First-principles data

Crystal & Space group & Case & Method & Remark & Result & measured \\
\hline
C6H7N3OS & P-1 & - & r2SCAN+rVV10 & - & n(C 2p) per atom summed over filled states 2.5; carbon 2p band centre (filled states only, valence band top at zero) -5.62 eV; n(H 1s) per atom summed over filled states 0.5; hydrogen 1s band centre (filled states only, valence band top at zero) -6.99 eV; n(O 2p) per atom summed over filled states 4.7; oxygen 2p band centre (filled states only, valence band top at zero) -3.55 eV & - \\
AgSO3F & P21 & - & HSE06 & - & calculated electronic band gap 4.39 eV & - \\
InPSe3S & P1, triclinic & - & r2SCAN and r2SCAN+rVV10 & signs depend on the cell's orientation & electrooptic constant r62 0.82 pm/V; electrooptic constant r33 -0.58 pm/V; electrooptic constant r61 -0.53 pm/V; electrooptic constant r43 0.51 pm/V; electrooptic constant r21 0.25 pm/V; electrooptic constant r32 0.14 pm/V & - \\
ordered InAs0.5P0.5 & P-4m2, tetragonal & v_{P} & r2SCAN+rVV10 with HSE06 band edges & further charges may be stable & (−/+) CTL above the VBM 0.71 eV; (−/+) CTL below the CBM 0.18 eV & - \\
WTa4Ge3 & I4/mcm, tetragonal & - & r²SCAN & - & density 14.47 g/cm³; energy relative to the most stable decomposition products 20 meV per atom; crystal binding energy relative to isolated atoms 6.74 eV per atom; density of states at the Fermi level 0.48 per eV per atom & - \\
aluminum monoselenide (AlSe) & C2/m, monoclinic & - & r2SCAN+rVV10 & - & electron effective mass m* along a direction tilted 2° from the reciprocal axis a* 0.38 m_e; electron effective mass along b 0.44 m_e; electron effective mass at 2° from the c axis 0.72 m_e & - \\
MoU3Rb2O12 & C2/m, monoclinic & - & r2SCAN+U & - & energy above the convex hull 92 meV per atom; density 5.96 g/cm³ & - \\
RhCoGeO5 & P21/c, monoclinic & spin-unpolarized & r²SCAN & - & heat of formation -1.27 eV per atom & - \\
BiLiFr2Br6 & Fm-3m, cubic & - & r2SCAN+rVV10 & - & average partial charge on francium by Bader partitioning 0.87 e; average partial charge on lithium by Bader partitioning 0.91 e; average partial charge on bismuth by Bader partitioning 1.54 e; average partial charge on bromine by Bader partitioning -0.70 e & - \\
TaMo2VSe8 & P3m1, trigonal & - & HSEsol & - & net magnetic moment μ 0.13 μ_B/atom & - \\
Co4Ir3(11-20) & R-3m, rhombohedral & 3.9 Å thick layer & PBEsol & - & D(E) averaged from about 0.2 eV below to about 0.2 eV above EF 1.519 states/eV per atom; spin polarization near EF -34.83 %; largest local magnetic moment (spin contribution) 1.913 μB & - \\
PtGe2 & Pnnm & +3.6% uniaxial strain along [001], other dimensions held & HSE12 & - & calculated electronic band gap 0.00 eV & unstrained PtGe2 (Pnnm): band gap 0 eV (metallic, no gap) \\
In2Zn2Mg2Sr & R-3m, rhombohedral & - & r²SCAN & - & electric field gradient Vzz at In 1.26 ×10²¹ V/m²; EFG asymmetry parameter η at the In site 0.00; magnitude of the In quadrupole coupling constant 23.5 MHz; highest In NQR frequency 3.92 MHz & - \\
AlSb (110) grown on PbS (100) & - & - & r2SCAN+rVV10 & - & work of separation W_sep 0.69 J/m2; shortest distance across the interface 2.32 Å & - \\
reidite (ZrSiO4) & I41/a & - & HSE06 & - & calculated electronic band gap 6.00 eV & ZrSiO4 (amorphous): band gap 6.0 eV \\
K2CaNpF8 & I-4m2 & - & r2SCAN+U & - & energy above the convex hull 28 meV per atom; density 4.51 g/cm³ & - \\
Ba5Ru2O9Cl2 & P63/mmc & - & r²SCAN & - & phonon cut-off frequency ν_max 765 1/cm; mean vibrational frequency 258 1/cm; TD derived from the average phonon frequency 495 K; widest phononic band gap 28 1/cm; vibrational energy at 0 K 48.0 meV per atom; constant-volume specific heat (Cv, 298 K) 0.345 J/(g K) & - \\
PrAu2Si2 & I4/mmm & (100) surface, 4.2 Å film & PBEsol & - & nearest-neighbor distance averaged over all atoms 2.598 Å; film thickness t from the outermost nuclear positions 2.228 Å; shortest interatomic distance 2.486 Å & - \\
Mg6CoMnO8 & P4/mmm & at 600 K & r2SCAN+U & - & phonon frequency at 50% of cumulative κ_lat (grain size 100 nm) 142 1/cm; phonon frequency at 90% of cumulative κ_lat (grain size 100 nm) 361 1/cm & - \\
CrCaBa2O6 & Cmc21, orthorhombic & - & r2SCAN+U & - & heat of formation -2.62 eV per atom & - \\
tin diselenide (SnSe2) & R-3m, rhombohedral & - & HSE06 + SOC & - & 600 K thermoelectric power (TEP) without doping -336 μV K⁻¹; 900 K thermoelectric power (TEP) without doping -244 μV K⁻¹ & - \\
NiNa3O2 & P42/mnm, tetragonal & FM ordering & r²SCAN & - & net magnetic moment μ 0.17 μ_B/atom & - \\
RuAs4 & C2221 & - & PBEsol & - & Debye temperature derived from elastic moduli 403.6 K & - \\
Sr3In5 & Cmcm & - & r2SCAN + SOC & The undoped crystal's own electrons and holes change the coefficient by 10 μV/K or more up to 10²¹ per cm³ at 300 K, up to 10²¹ at 600 K and up to 10²¹ at 900 K, and the second set's often at heavier doping and lower temperature too. Those values hang on the overlap, and on giving electrons and holes the same relaxation time. r2SCAN can close a real gap. HSE06 gives these bands no gap & relaxation-time-normalized electrical conductivity of the undoped crystal parallel to the a axis at room temperature 230 ×10¹⁸ per Ω m s; relaxation-time-normalized electrical conductivity of the undoped crystal parallel to the a axis at 600 K 220 ×10¹⁸ per Ω m s; relaxation-time-normalized electrical conductivity of the undoped crystal parallel to the a axis at 900 K 220 ×10¹⁸ per Ω m s; undoped conductivity σ along lattice vector b divided by scattering time τ at room temperature 65 ×10¹⁸ per Ω m s; undoped conductivity σ along lattice vector b divided by scattering time τ at 600 K 66 ×10¹⁸ per Ω m s; undoped conductivity σ along lattice vector b divided by scattering time τ at 900 K 66 ×10¹⁸ per Ω m s & - \\
InPt2Ti2Sb & I-42d, tetragonal & - & r²SCAN & - & shear modulus G 58.6 GPa; modulus of elasticity 155 GPa; Poisson's ratio σ 0.32; density 10.1 g/cm³; bulk modulus B 147 GPa; Ranganathan–Ostoja-Starzewski anisotropy index 0.13 & - \\
TiYGe & P4/nmm, tetragonal & - & r²SCAN & - & lowest zone-centre optic mode frequency (negative when imaginary) 112.0 1/cm & - \\
barium manganite (BaMnO3) & P63cm, hexagonal & - & r2SCAN+U and HSE06 & signs depend on the cell's orientation & piezoelectric constant e15 -0.03 C/m2; piezoelectric constant e31 -0.42 C/m2; piezoelectric constant e33 -1.54 C/m2 & - \\
dihydroxyaluminum sodium carbonate (NaAl(CO3)(OH)2) & Imma, orthorhombic & - & HSE06 & - & calculated electronic band gap 7.06 eV & - \\
Ag6SiO4(SeO4) & I41/amd & C on O's site, site 16h at 0 0.06 0.82, in equilibrium with the phases into which the crystal would decompose & r2SCAN with HSE06 band edges & - & defect formation energy of the +2 charge state for EF at the valence band edge 9.48 eV; defect formation energy of the 0 charge state for EF at the valence band edge 9.10 eV; defect formation energy of the -1 charge state for EF at the valence band edge 10.19 eV & - \\
a-La0.5Si0.5O1.5N0.17 in contact with Si & - & - & r2SCAN with hybrid band edges & a learned potential made the glass; this method failed its lab check & conduction-band offset (La0.5Si0.5O1.5N0.17 minus Si) 2.485 eV; valence-band offset (Si minus La0.5Si0.5O1.5N0.17) 2.115 eV & - \\
PtAg3 & Pm-3m & Bi substituting for Pt, 1 in 8 & r2SCAN+D3(BJ) & - & D(E) averaged from about 0.4 eV below to about 0.4 eV above EF 0.254 states/eV per atom & - \\
UNI & P4/nmm & - & rVV10 & - & cell volume per atom 24.5 Å³ per atom & volume 24.43 Å³/atom (diffraction) \\